Values from experiment

Experiments find that C8H5FeNO2S (P-1, Z = 2, 100 K, diffraction) has a unit-cell volume of 449.1 Å³.

Experiments find that Rb (Pnma, 4 atoms per cell, diffraction) has a unit-cell volume of 329.7 Å³.

Experiments find that CeNi5 (D2d, P6/mmm, Z = 1) has a unit-cell volume of 82.34 Å³.

Experiments find that B5W2 (R-3m, hexagonal axes, 21 atoms per cell, diffraction) has a unit-cell volume of 164.3 Å³.

Experiment gives Mo2FeB2 (P4/mbm, Z = 2, powder XRD) a unit-cell volume of 105.5 Å³.

Experiment gives CuTi3 (tetragonal, P4/mmm, 4 atoms per cell) a unit-cell volume of 62.14 Å³.

Experiments find that Li2CoPO4F (orthorhombic, Pnma, 72 atoms per cell, powder, X-ray diffraction) has a unit-cell volume of 726.4 Å³.

Experiment gives NaAu2 (MgCu2 type, Fd-3m, 24 atoms per cell) a unit-cell volume of 477.1 Å³.

Experiments find that Li2CaSiO4 (I-42m, 16 atoms per cell, diffraction) has a unit-cell volume of 165.2 Å³.

Experiment gives La3S4 (I-43d, 28 atoms per cell) a unit-cell volume of 663.1 Å³.

Experiments find that Cs2NaBiF6 (Fm-3m, Z = 4, diffraction) has a unit-cell volume of 776.2 Å³.

Experiment gives NpP (NaCl type, Fm-3m, 8 atoms per cell) a unit-cell volume of 177 Å³.

Experiment gives HoNi4Au (MgSnCu4 type, F-43m, 24 atoms per cell, X-ray diffraction) a unit-cell volume of 348 Å³.

Experiments find that Sr(RuO3)2 (P-31m, 9 atoms per cell, 295 K, X-ray powder diffraction) has a unit-cell volume of 122.7 Å³.

Experiment gives TlMnF3 (perovskite, Pm-3m, Z = 1) a unit-cell volume of 76.77 Å³.

Experiment gives Ba4Ca4Tl3Cu6O19 (I4/mmm, Z = 2, diffraction) a unit-cell volume of 993.9 Å³.

Experiments find that NiAs3 (chloanthite (Ni-skutterudite), Im-3, 32 atoms per cell) has a unit-cell volume of 567.7 Å³.

Experiment gives H11C5SN3 (P21/c, Z = 4, 213 K, diffraction) a unit-cell volume of 734.2 Å³.

Experiments find that CuInSe2 (chalcopyrite, I-42d, 16 atoms per cell, 300 K, slightly In-rich, X-ray powder diffraction) has a unit-cell volume of 388.5 Å³.

Experiment gives SrCl2 (cubic, Fm-3m, Z = 4) a unit-cell volume of 343 Å³.

Experiments find that EuAu2Ge2 (I4/mmm, 10 atoms per cell, single crystal, single-crystal X-ray diffraction) has a unit-cell volume of 206.9 Å³.

Experiment gives BaFe2Se2O (Pmmn, 12 atoms per cell, 275 K, neutron powder diffraction) a unit-cell volume of 273.7 Å³.

Experiment gives Sn4Pd (Aea2, 20 atoms per cell, diffraction) a unit-cell volume of 471.1 Å³.

Experiments find that KCr3O8 (C2/m, Z = 2, diffraction) has a unit-cell volume of 357.3 Å³.

Experiment gives Sm2SiTeO4 (P21/c, Z = 4, diffraction) a unit-cell volume of 531.7 Å³.

Experiment gives VBrO (Pmmn, Z = 2, diffraction) a unit-cell volume of 107.5 Å³.

Experiments find that GdCuAl3 (I4mm, 10 atoms per cell, single crystal, single-crystal X-ray diffraction) has a unit-cell volume of 182.2 Å³.

Experiments find that Te2Mo (P63/mmc, 6 atoms per cell, diffraction) has a unit-cell volume of 149.8 Å³.

Experiments find that CuSn2Au (P-3m1, Z = 1, single crystal, X-ray diffraction) has a unit-cell volume of 82.79 Å³.

Experiments find that TaC (rock salt, Fm-3m, 8 atoms per cell, 300 K, powder XRD) has a unit-cell volume of 88.46 Å³.

Experiments find that Ba2YInSe5 (Cmc21, 36 atoms per cell, 153 K, diffraction) has a unit-cell volume of 1057 Å³.

Experiment gives CrBr3 (rhombohedral BiI3 type, R-3, hexagonal axes, 24 atoms per cell, 300 K, hexagonal setting, powder diffraction) a unit-cell volume of 630.5 Å³.